DFT results

compound  space group  case  theory  remark  result  lab value
Al12CaSi4O27  P-3, No. 147  -  r²SCAN  -  valence-band separation E_v1 − E_v2 0.00 eV  -
Ca2InBr5 (calcium indium bromide)  Cmcm, No. 63  -  r²SCAN+rVV10  -  ΔH_f -1.9 eV/atom  -
MgVPt6  Fm-3m  -  r²SCAN  -  V/N 15 Å³ per atom  -
YAB (Al3YB4O12)  R32, No. 155  -  GGA-PBEsol  -  theoretical E_g^dir 5.490 eV  optical gap 7.5 eV (ultraviolet transmission cutoff)
PtTeS on ZrS2  -  -  r²SCAN+rVV10  -  interfacial binding energy (E_b) 14.3 meV/Å²; van der Waals gap 3.26 Å; interlayer dipole step 0.0348 eV  -
Sc6BiSe2S3  C2/m, No. 12  -  r²SCAN  -  reflectivity (450 nm) 31 %; reflectivity (550 nm) 37 %; reflectivity (633 nm) 42 %; reflectivity (650 nm) 43 %  -
Cu3Au-type Ir3Ti  -  -  PET-OMat-S (machine-learned potential)  -  V/N 15 Å³ per atom  volume 14.36 Å³/atom (diffraction)
C6HN2OS4  Fdd2, No. 43  -  r²SCAN+rVV10  -  V/N 13 Å³ per atom  volume 15.56 Å³/atom (296 K, diffraction)
CaSiN2  I-42d, No. 122  -  r²SCAN  -  ΔH_f -1.4 eV/atom  -
Sc3Fe2Si3 (scandium iron silicide)  Cmcm, No. 63  -  r²SCAN  metallic, and in good metals electrons carry most of the heat  bulk-to-shear modulus ratio 1.29; compressional wave velocity 7.21 km s⁻¹; shear-wave speed c_s 4.45 km s⁻¹; average elastic wave velocity v_m 4.91 km s⁻¹; θ_D 580 K; minimum lattice thermal conductivity 1.4 W/m·K  -
O2BrF  Cc, No. 9  at 1 GPa  DD-RSH-CAM  -  theoretical E_g^dir 6.643 eV  -
SnCaSe2F  P4/nmm, No. 129  -  r²SCAN+rVV10  -  plasma frequency 4.14 eV; root mean square (RMS) electron velocity on the Fermi surface 10.9 ×10⁵ m/s; interconnect figure of merit ρλ 31.5 ×10⁻¹⁶ Ω m²; smallest intraband plasma frequency 0.13 eV; highest plasma frequency ω_p in any direction 5.07 eV; product of bulk resistivity and mean free path (ρ_0λ) along the optimal axis 21.0 ×10⁻¹⁶ Ω m²  -